Simulation summary

r2SCAN+rVV10 with HSE06 band edges run on cubic BaMoO3(100) contact on hexagonal BaAgP(10-10) (remark: this method failed a lab check: a barrier's change between two metals on one substrate) finished: electron barrier = 0.360 eV, hole barrier = 0.375 eV
r2SCAN+rVV10 run on Sr2LaIr in Amm2, no. 38 (remark: metallic, and in good metals electrons carry most of the heat) finished: bulk over shear modulus = 2.28, longitudinal sound speed = 2.98 km/s, transverse sound speed = 1.57 km/s, mean sound speed = 1.75 km/s, Debye temperature = 156 K, minimum lattice thermal conductivity = 0.30 W/(m K)
r2SCAN+rVV10 shifted to the HSE06 gap run on RbMgAuS2 in Cmme finished: onset of direct absorption at 1 per μm = 3.16 eV, calculated onset above band gap = 0.21 eV, onset of direct absorption at 10 per μm = 3.87 eV, direct absorption at 589 nm = 0.00 per μm, efficiency of an ideal solar cell 0.5 μm thick by direct absorption = 3.2 %
HSE run on C10H28N32O8 in P-1, no. 2 finished: calculated least direct gap = 3.46 eV, calculated band gap with spin-orbit coupling = 3.45 eV
MACE-MPA-0 (machine-learned potential) run on ordered Rb0.8K0.2I in I4/mmm, no. 139 (remark: without LO-TO splitting) finished: highest zone-center phonon frequency = 104 cm⁻¹
r²SCAN run on CaY2Cu3 in P4/mmm finished: states at the Fermi level per eV per atom of its element (Ca 3d) = 0.46, states at the Fermi level per eV per atom of its element (Y 4d) = 0.87, states at the Fermi level per eV per atom of its element (Cu 3d) = 0.096
r²SCAN run on α-quartz-type GaAsO4 in P3121 finished: elastic constant (C11) = 54.9 GPa, elastic constant (C12) = 22.5 GPa, elastic constant (C13) = 24.2 GPa, elastic constant (C33) = 98.6 GPa, elastic constant (C44) = 28.3 GPa, elastic constant (C14) = -0.5 GPa [lab value: C11 59.3 GPa (by Brillouin spectroscopy, on a single crystal), C12 21.1 GPa (single crystal, Brillouin spectroscopy), C33 103.5 GPa (single crystal, Brillouin spectroscopy), C44 30.7 GPa (single crystal, Brillouin spectroscopy)]
HSE run on Na2Se5 in C2/m, no. 12 finished: calculated smallest direct gap = 1.582 eV, hole mass (harmonic mean over directions) = 0.415 m_e
r²SCAN run on Mn4Rh3Pt(101) slab in P4/mmm, no. 123 finished: surface energy = 2.17 J/m²
LDA run on Zr2PtPdAl2 in P-6m2, no. 187, fixed Zr2PtPdGa2 cell finished: density of states within about 0.2 eV of the Fermi level = 0.604 states/eV per atom
r²SCAN run on Sm2Dy3Ge4 in P21/c, no. 14 finished: plasma energy in r2SCAN = 1.93 eV, resistivity at 300 K of a square wire 8 nm wide in r2SCAN = 141.2 μΩ cm, phonon-limited resistivity at 77 K by Ziman's formula in r2SCAN = 35.72 μΩ cm, Drude lifetime of the electrons at 300 K in r2SCAN = 7.3 fs, rise of the phonon-limited resistivity with temperature at 300 K in r2SCAN = 0.347 % per K, ratio of the highest to the lowest resistivity by direction = 3.21
r²SCAN run on LaRh2Ga5 in Immm, no. 71 finished: interband ε2 (3 eV) = 11, interband ε2 (5 eV) = 7.9
r²SCAN run on BaCuF4 in Cmc21 finished: mean phonon frequency (Ba) = 94 cm-1, mean phonon frequency (Cu) = 221 cm-1, mean phonon frequency (F) = 254 cm-1
HSE run on BaSr2In6O12 in P-6, no. 174 finished: calculated least direct gap = 3.56 eV, calculated band gap with spin-orbit coupling = 3.46 eV
HSE run on PdAuS2 in R-3m, no. 166 finished: calculated band gap = 0.00 eV
HSE06 + SOC run on Ag2CuAsSe4 in I-4, no. 82, negative charge carriers (e⁻) finished: highest power factor over relaxation time (300 K) = 4.2 ×10¹⁰ W/(m K² s), highest power factor over relaxation time (600 K) = 13 ×10¹⁰ W/(m K² s), highest power factor over relaxation time (900 K) = 23 ×10¹⁰ W/(m K² s)